Compound, Space group, System, Theory, Result, observed
Na2Li2PdH4, I4/mmm, -, r2SCAN, ΔEf -0.4 eV/atom, -
WZ gallium arsenide, -, -, GW (G0W0@r²SCAN), calculated energy band gap 1.5 eV, GaAs (phase not stated): band gap 1.43 eV (E0 gap)
ZrBeSi, P63/mmc, -, r²SCAN+rVV10, magnetization M 0.0 μ_B/atom, -
rhombohedral calcium carbonate, "R3m, #160", -, r2SCAN, magnetization M 0.0 μ_B/atom, -
tetragonal PbTiO3, P4mm, -, GW (G0W0@PBEsol), calculated min. direct gap 4.083 eV, -
monoclinic lutetium niobate, "P2/c, #13", "(001)-oriented surface, 10.4 Å slab", HSE06@PBE, surface ionization energy 8.5 eV, -
orthorhombic tantalum dioxyfluoride, "Pnma, #62", -, HSE06, calculated energy band gap 4.0 eV, "TaO2F (perovskite-type with empty A site, Pm-3m): band gap 4.1 eV (powder, diffuse reflectance)"
tetragonal ScAlN2, "P4/mmm, #123", -, GLLB-SC, direction-averaged hole mass mh (harmonic mean) 0.430 m0, -
monoclinic Cs2Pb3S4, "C2/c, #15", -, r²SCAN+rVV10, bulk elastic modulus 18 GPa, -
triclinic CaF2·5H2O, "P1, #1", -, r²SCAN+D3, ΔEf -1.6 eV/atom, -
orthorhombic TcMn2C, "Pnma, #62", -, r2SCAN, calculated density 8.18 g/cm3; decomposition energy ΔEd (compound minus competing phases) 86 meV/atom; atomization energy per atom 5.08 eV/atom; total DOS at the Fermi energy 0.44 per eV per atom, -
trigonal CaGaGeH, "P3m1, #156", -, LDA, V/N 16 Å3/atom, volume 17.90 Å³/atom (diffraction)